Gd5Ge3C (P63/mcm), (0001) surface / r²SCAN / work function 2.56 eV
CuV2S4 (F-43m, No. 216) / r2SCAN+SOC / spin magnetisation 0.29 T
Sr3Al2P4 (C2/c, No. 15) / r2SCAN+U ΔSCF, scaled to measurement / estimated lowest 4f→5d absorption energy of Ce³⁺ 2.02 eV
ordered W0.75Mo0.25Se1.5Te0.5 (Pmm2, No. 25) / HSEsol / theoretical Eg 1.21 eV
SrCuV2O7 (Pnma, No. 62) / r²SCAN / theoretical minimum vertical gap between the valence and conduction bands 1.49 eV
lanthanum yttrium oxide (Cm, No. 8) / r²SCAN / K0 138 GPa
calcium uranate (R-3m, No. 166), at 300 K / r²SCAN / cubic-to-harmonic force ratio in percent at classical thermal displacements 13 / percent 4-phonon contribution to τ⁻¹ of heat-carrying phonons 4 / Wigner coherence term as a percentage of total κL 3
La3Cu4Zn7 (C2/m, No. 12), Zn(Cu)^{×} (5-fold site), 28-atom cell, from the pure elements / r²SCAN / formation energy -0.24 eV
Cu3Ti3NbO12 (R-3, No. 148) / HSE / max. abs. magnetic moment per Cu atom (within atomic spheres) 0.73 μ_B
Mn2GaSe4 (Fd-3m, No. 227) / r²SCAN / principal component of the electric field gradient at the manganese site 1.06 ×10²¹ V/m² / Mn quadrupolar asymmetry parameter ηQ 0.00 / Mn quadrupolar coupling magnitude 8.45 MHz / highest nuclear quadrupole resonance frequency of manganese 2.54 MHz / principal component of the electric field gradient at the gallium site 0.00 ×10²¹ V/m² / principal component of the electric field gradient at the selenium site 17.5 ×10²¹ V/m²
low-temperature Ag7PS6 argyrodite, Cd(Ag), site 12b at 0.02 0.35 0.32, in the growth that favours it most / r2SCAN with HSE06 band edges (remark: further charges may be stable) / formation energy for EF in the middle of the band gap 0.29 eV
Ta2Pd (Fmmm, No. 69) / HSE / formation energy per atom -0.30 eV atom⁻¹
MgNiF5 (P21/c, No. 14) / r2SCAN+U / formation energy per atom -2.66 eV atom⁻¹
KMg4Bi3 (R-3m, No. 166) / HSEsol / theoretical min. direct gap 0.437 eV
CsCl-type TiFe / GGA-PBEsol / formation energy per atom -0.45 eV atom⁻¹ [measured: formation enthalpy -45 kJ/mol (at 298 K, by solution calorimetry)]
I-42m Cu2CdSnS4(001) on P4/nmm Bi2OS2(001) / r2SCAN+rVV10 with HSE06 band edges / valence band offset (Cu2CdSnS4 relative to Bi2OS2) 0.490 eV / conduction band offset (Cu2CdSnS4 relative to Bi2OS2) 0.621 eV
Zr2O(PO4)2 (Cmce), (100) surface / r2SCAN+rVV10 / surface ionization energy 7.76 eV
ordered Ag2Te0.75Se0.25 (P1, No. 1) / r²SCAN / elastic stiffness constant C44 6.9 GPa / elastic stiffness constant C55 9.8 GPa / elastic stiffness constant C66 13.7 GPa / elastic stiffness constant C14 1.9 GPa / elastic stiffness constant C15 7.1 GPa / elastic stiffness constant C16 -1.6 GPa
wurtzite iron mononitride, (21-30)-oriented surface, no spin / GGA-PBEsol / work function 4.81 eV
melt-quenched amorphous Al23.7Ta11.7O64.7 / r2SCAN+rVV10 (remark: a learned potential made the glass) / ρ 5.274 g/cc / Young's modulus 137.629 GPa / mean cationic coordination number ⟨CN⟩ 5.005 / mean bond length 1.882 Å / formation energy E_f -3.136 eV atom⁻¹
Hg2SnS4 (I-42m) / DD-RSH-CAM with spin-orbit coupling / theoretical Eg^dir − Eg (DD-RSH-CAM) 0.00 eV
FeSeS (P21/c, No. 14) / r²SCAN / per-axis rms displacement of Fe atoms from equilibrium at 298 K 0.053 Å / per-axis rms displacement of Se atoms from equilibrium at 298 K 0.056 Å / per-axis rms displacement of S atoms from equilibrium at 298 K 0.059 Å
CsCrP2O2Se5 (P1, No. 1) / r2SCAN+rVV10 / effective mass of holes at 11° to the bc-plane normal 2.6 m_e / hole effective mass mh* at 2° from [010] 7.1 m_e
CoNiRh (Imm2) / r²SCAN / formation energy per atom 0.02 eV atom⁻¹
NbV2Rh (Ama2) / r²SCAN / elastic stiffness constant C11 421 GPa / elastic stiffness constant C12 126 GPa / elastic stiffness constant C13 127 GPa / elastic stiffness constant C22 348 GPa / elastic stiffness constant C23 190 GPa / elastic stiffness constant C33 350 GPa
TbAg3(CN)6·3H2O (P63/mcm, No. 193) / r2SCAN+rVV10 / average Bader charge of Ag 0.46 e / average Bader charge of Tb 2.34 e / average Bader charge of C 0.85 e / average Bader charge of O -1.24 e / average Bader charge of N -1.48 e / average Bader charge of H 0.63 e
ordered Hf0.5Ti0.5Pd7 (P4/mmm, No. 123) / r²SCAN / free-carrier plasma energy without interband screening 4.10 eV / unscreened plasma energy (minimum over polarisation directions) 3.62 eV / lowest plasmon energy ħω_pl 8.47 eV / negative of the ratio of the real to the imaginary part of the permittivity at 633 nm 0.20 / solar absorptance αs (opaque) 36 % / fraction of daylight transmitted by a 10-nm-thick film 17 %
Zr2Zn3 (Fdd2, No. 43) / r²SCAN / electronic DOS at the Fermi energy 0.63 per eV per atom
Magnéli phase tetravanadium heptoxide / r²SCAN / P-wave velocity 8.36 km/s / transverse speed of sound 4.31 km/s / θ_Debye 663 K [measured: Debye temperature 729 K]
Ti4Ta2Al3C3 (C2/c) / r²SCAN / principal component of the electric field gradient at the tantalum site 11.5 ×10²¹ V/m² / Ta quadrupolar asymmetry parameter ηQ 0.13 / Ta quadrupolar coupling magnitude 884 MHz / highest nuclear quadrupole resonance frequency of tantalum 189 MHz
Ag2CdO4 (I41/amd, No. 141) / Boltzmann equation in the hybrid HSE06 / relative coherence contribution to the lattice thermal conductivity at room temperature (BTE, HSE06) 3.78 % / HSE06 Boltzmann-transport lattice thermal conductivity anisotropy (highest/lowest direction) at room temperature 9.05 / HSE06-BTE phonon thermal conductivity at room temperature, minimised over all directions 2.49 W m⁻¹ K⁻¹ / mode-averaged relative phonon linewidth ⟨Γ/ω⟩ (HSE06 + BTE, 300 K) 1.65 % / average κL at room temperature (HSE06, BTE) 15.84 W m⁻¹ K⁻¹ / average lattice thermal conductivity at room temperature for a grain size of 50 nm (HSE06) 8.9 W m⁻¹ K⁻¹
BiRhS (P213), at 600 K / r²SCAN / κ_lat 10 W m⁻¹ K⁻¹ / κL (isotopically pure) 10 W m⁻¹ K⁻¹ / κL at 100 nm grain size 4.3 W m⁻¹ K⁻¹ / thermal diffusivity α (lattice only) 5.0 mm²/s / volumetric heat capacity at constant volume 2.06 MJ/(m³ K) / heat-capacity-weighted mean anharmonic linewidth relative to frequency (%) 1.3